First-principles data

HoCuS2 (Pnma), V_Ho, in the growth that favours it most by r²SCAN with HSE06 band edges -> ΔH_f (E_F = E_VBM + E_g/2) 0.97 eV
Cs2NaTl3Br6 (C2/m) by r²SCAN+rVV10 -> density-of-states mass of conduction electrons 0.49 mₑ, effective density of states for electrons at T = 300 K 8.5e+18 cm^-3, energy offset of the second conduction band from the first 1.00 eV, hole mass 2.7 mₑ, hole DOS mass m_dh 4.4 mₑ, N_v at 300 K 2.3e+20 cm^-3
OsAl2 (I4/mmm) by r²SCAN + spin-orbit coupling (remark: The undoped crystal's own electrons and holes change the coefficient by 10 μV/K or more up to 10¹⁸ per cm³ at 600 K and up to 10¹⁹ at 900 K, and the second set's often at heavier doping and lower temperature too. Those values hang on the gap, and on giving electrons and holes the same relaxation time. HSE06 gives these bands a gap of 1.05 eV) -> undoped Seebeck coefficient at 300 K in the density-of-states scattering model 778 μV K⁻¹, undoped Seebeck coefficient at 600 K in the density-of-states scattering model 434 μV K⁻¹, undoped Seebeck coefficient at 900 K in the density-of-states scattering model 307 μV K⁻¹
C2H3ClOS (Pnma) by r²SCAN+rVV10 -> E_above_hull 214 meV atom⁻¹, E_coh 4.10 eV/atom, theoretical density 1.71 g/cm3
amorphous ZrO2-Y2O3-HfO2-SiO2 (molar ratio 51.7:12.4:23.6:12.4) by DFT (r2SCAN) (remark: a learned potential made the glass) -> DC dielectric constant 18.889
C20H28Ag2N4O10S2 (P-1) by r²SCAN+rVV10 -> Ag 4d orbital occupancy per atom 9.9, occupied Ag 4d band center relative to the valence band maximum -2.21 eV, C 2p orbital occupancy per atom 2.8, occupied C 2p band center relative to the valence band maximum -5.47 eV, O 2p orbital occupancy per atom 4.7, occupied O 2p band center relative to the valence band maximum -4.33 eV
crystalline IrNb on amorphous Al2O3 with 4.5 O/nm² between them by DFT (r2SCAN) (remark: a learned potential made the glass) -> vacuum WF of the gate electrode with the dielectric removed 4.887 eV, unrelaxed work of adhesion 2.831 J m-2
BaCaGa (C2/m) by DFT (r2SCAN) -> Ba 5p orbital occupancy per atom 6.0, barycentre of the filled part of the Ba 5p band referenced to the Fermi energy -14.33 eV, Ga 4s orbital occupancy per atom 1.7, barycentre of the filled part of the Ga 4s band referenced to the Fermi energy -5.71 eV, Ga 4p orbital occupancy per atom 3.0, barycentre of the filled part of the Ga 4p band referenced to the Fermi energy -1.23 eV
BaYAgS2Se (Cmcm) by r²SCAN+D3(BJ)-ATM -> ε_∞ (isotropic average) 5.943, static refractive index n(0) averaged over directions 2.438
D022 VAl3 (I4/mmm), +4.5% shear strain between [100] and [001] by DFT (r2SCAN) -> lowest q = 0 optical phonon frequency ν_opt (minus sign if imaginary) 227.2 1/cm
Nb2Co2In (P4/mbm) by DFT (r2SCAN) -> first-neighbor distance r(Co–Co) 2.56 angstrom, Nb–Co nearest-neighbor distance 2.57 angstrom, Co–In nearest-neighbor distance 2.77 angstrom
Ba2Pd4InSn (P-3m1) by DFT (r2SCAN) -> ⟨q_Bader⟩(Ba) 1.29 e, ⟨q_Bader⟩(Pd) -0.73 e, ⟨q_Bader⟩(In) 0.26 e, ⟨q_Bader⟩(Sn) 0.10 e
InGaO3 (R-3), O_i, in the growth that favours it most by r²SCAN with HSE06 band edges -> energy of formation for net charge +2 with the electron chemical potential at the VBM 1.56 eV, energy of formation for net charge +1 with the electron chemical potential at the VBM 2.25 eV, energy of formation for net charge 0 with the electron chemical potential at the VBM 3.42 eV, energy of formation for net charge -1 with the electron chemical potential at the VBM 6.75 eV, energy of formation for net charge -2 with the electron chemical potential at the VBM 9.83 eV
NiCu2Al2 (C2/c) by DFT (r2SCAN) -> plasma frequency ω_p 5.96 eV, √⟨v_F²⟩ 7.04 ×10⁵ m/s, ρ_0 × λ 10.4 ×10⁻¹⁶ Ω m², plasma frequency along the direction where it is lowest 5.19 eV, largest principal value of ω_p 7.01 eV, ρλ product along the best axis 8.28 ×10⁻¹⁶ Ω m²
HfSiO4 (I41/amd), temperature: 300 by Boltzmann equation in r²SCAN -> κ_l,avg (300 K, phonon BTE, r2SCAN) 20.32 W/mK, lowest principal lattice thermal conductivity at 300 K from the phonon Boltzmann equation with r2SCAN force constants 19.35 W/mK, κ_ph anisotropy ratio (max/min, 300 K, r2SCAN-BTE) 1.15, average frequency-normalised phonon linewidth at 300 K (Boltzmann transport, r2SCAN) 1.00 %, wave-like tunneling fraction of the lattice thermal conductivity at 300 K from the Boltzmann transport equation with r2SCAN 1.59 %; vs observed: thermal conductivity = 13.3 W/(m K) (polycrystal, 97.6% dense, 303 K, laser flash and hot disk)
NbV5Mo6 (Immm) by DFT (r2SCAN) -> unscreened intraband plasma energy 7.20 eV, smallest principal Drude plasma energy ħω_p 6.73 eV, lowest plasmon excitation energy 11.25 eV, localized surface plasmon resonance quality factor −ε_1/ε_2 at 633 nm 0.05, solar absorptance α_s (opaque) 33 %, luminous transmittance of a 10 nm thick film 15 %
SrHgPb (P6_3mc) by r²SCAN+rVV10 -> theoretical density 9.22 g/cm3, decomposition energy (negative if stable) -40 meV atom⁻¹, E_coh 2.53 eV/atom, density of states at the Fermi energy 0.11 per eV per atom
Ni5Ir (C2/m) by r²SCAN + spin-orbit coupling -> total spin magnetisation (μ₀M_spin) 0.84 T
Sc4CP2 (I4/mmm) by r²SCAN+SOC -> formation energy per atom -1.13 eV/atom
amorphous SiO2-Al2O3-B2O3 (molar ratio 68.4:18.4:13.2) by r²SCAN+rVV10 (remark: a learned potential made the glass) -> ⟨Z*⟩ of Al 2.69 e, ⟨Z*⟩ of B 2.23 e, ⟨Z*⟩ of O -1.63 e, ⟨Z*⟩ of Si 3.23 e
ErCl3 (C2/m) by r²SCAN+rVV10 -> unit-cell parameter a 6.743 angstrom, b 11.640 angstrom, cell parameter along the c axis 6.320 angstrom, unit cell parameter beta 110.66 °
Ag2HgSiSe2S2 (Pmn21) by r²SCAN+rVV10 -> net spin moment 0.00 μB per atom
WRh4Pt4 (I4/mmm) by DFT (r2SCAN) -> shear modulus 138 GPa, Young's modulus E 356 GPa, Poisson's ratio 0.29, theoretical density 17.4 g/cm3, bulk modulus B 289 GPa, universal elastic anisotropy (A_U) 0.29
PdSe (P4_2/mbc), Ho replacing Pd, 8g (0.11, 0.61, 0.25) by DD-RSH-CAM (remark: further charges may be stable; 4f levels left out) -> (0/+) CTL above the VBM 0.83 eV, (0/+) CTL below the CBM 0.01 eV